DFT results

* AgInTe<sub>2</sub> (Amm2): WC computed energy band gap 0.0 eV; vs measured: AgInTe2 (I-42d): band gap = 0.96 eV